Computed values

compound	symmetry	system	functional	result	observed
Cu₂CdGeSe₃S	Cm	-	r²SCAN	phonon entropy Sph(50 K) 44.8 J/(mol K); phonon entropy Sph(100 K) 115.2 J/(mol K); phonon entropy Sph(200 K) 224.0 J/(mol K); phonon entropy Sph(298 K) 296.8 J/(mol K); phonon entropy Sph(600 K) 432.0 J/(mol K); phonon entropy Sph(1000 K) 532.8 J/(mol K)	-
La₂AgSb	P4/mmm	-	r²SCAN+rVV10	energy above the hull (EAH) 111 meV/atom; cohesion energy 4.39 eV atom⁻¹; Fermi-level density of states 0.68 per eV per atom; band-structure Sommerfeld coefficient γ_band 6.36 mJ/(mol K²); ρ_calc 7.31 g/cm³; ΔHf (incl. SOC) -0.787 eV atom⁻¹	-
MnCo₃	R-3m	-	PBEsol+DMFT	coefficient of the T-linear term in the electronic heat capacity 49.72 mJ/(mol K²)	-
TaWCr2C4	C2/m	-	PBEsol+DMFT	coefficient of the T-linear term in the electronic heat capacity 32.928 mJ/(mol K²)	-
Ti₂Ta₂CoAl₇	Imm2	biaxial ε∥ = -0.5%, (001) plane	PBEsol+DMFT	coefficient of the T-linear term in the electronic heat capacity 20.33 mJ/(mol K²)	-
Fe2PdMn2Co4	C2/m	-	PBEsol+DMFT	coefficient of the T-linear term in the electronic heat capacity 106.65 mJ/(mol K²)	-
Ta₃Ti₃WCo₅	Imm2	-	PBEsol+DMFT	coefficient of the T-linear term in the electronic heat capacity 46.10 mJ/(mol K²)	-
Y₄PTe₃	Cmmm	-	r²SCAN+rVV10	energy above the hull (EAH) 17 meV/atom; cohesion energy 5.25 eV atom⁻¹; Fermi-level density of states 0.40 per eV per atom; band-structure Sommerfeld coefficient γ_band 7.52 mJ/(mol K²); ρ_calc 5.81 g/cm³; ΔHf (incl. SOC) -1.685 eV atom⁻¹	-
YPtPdIn	F-43m	-	PBEsol+DMFT	coefficient of the T-linear term in the electronic heat capacity 4.500 mJ/(mol K²)	-
SrInSn₄	F-43m	-	r²SCAN	energy above the hull (EAH) 147 meV/atom; cohesion energy 3.04 eV atom⁻¹; Fermi-level density of states 0.50 per eV per atom; band-structure Sommerfeld coefficient γ_band 7.08 mJ/(mol K²); ρ_calc 6.36 g/cm³; ΔHf (incl. SOC) -0.166 eV atom⁻¹	-
TiGeO4	Cmmm	-	r²SCAN	phonon entropy Sph(50 K) 2.4 J/(mol K); phonon entropy Sph(100 K) 14.4 J/(mol K); phonon entropy Sph(200 K) 51.6 J/(mol K); phonon entropy Sph(298 K) 88.8 J/(mol K); phonon entropy Sph(600 K) 175.2 J/(mol K); phonon entropy Sph(1000 K) 247.2 J/(mol K)	-
Mg₂GeSe₄	I-42m	-	r²SCAN+rVV10	isochoric heat capacity CV at T = 50 K 57.4 J/(mol K); isochoric heat capacity CV at T = 100 K 105.0 J/(mol K); isochoric heat capacity CV at T = 200 K 148.4 J/(mol K); isochoric heat capacity CV at T = 298 K 161.7 J/(mol K); isochoric heat capacity CV at T = 600 K 171.5 J/(mol K); isochoric heat capacity CV at T = 1000 K 173.6 J/(mol K)	-
V2O5	P4/n	-	r²SCAN+rVV10, harmonic	edge wavenumber ratio ν_high/ν_low for the first gap in the r2SCAN lattice vibration spectrum (1 in the absence of a gap) 1.2; zero-point energy EZP from r2SCAN phonons 76.9 meV/atom; r2SCAN phonon entropy Sph(298 K) 130.2 J/(mol K)	V2O5 (Pmmn): standard entropy = 131 J/(mol K) (298.15 K, evaluated compilation)
Rh₆SiB₂	Immm	-	r²SCAN	energy above the hull (EAH) 66 meV/atom; cohesion energy 5.92 eV atom⁻¹; Fermi-level density of states 0.84 per eV per atom; band-structure Sommerfeld coefficient γ_band 17.73 mJ/(mol K²); ρ_calc 10.44 g/cm³	-
Mg₂NiAl	P6₃/mmc	-0.75% [1-100] uniaxial strain	PBEsol+DMFT	coefficient of the T-linear term in the electronic heat capacity 3.352 mJ/(mol K²)	-
cubic Laves phase GdCo₂	-	-	r²SCAN, quasi-harmonic to first order, at constant pressure, with the electrons' part, if any	CP (r²SCAN, T = 300 K) 75.6 J/(mol K)	-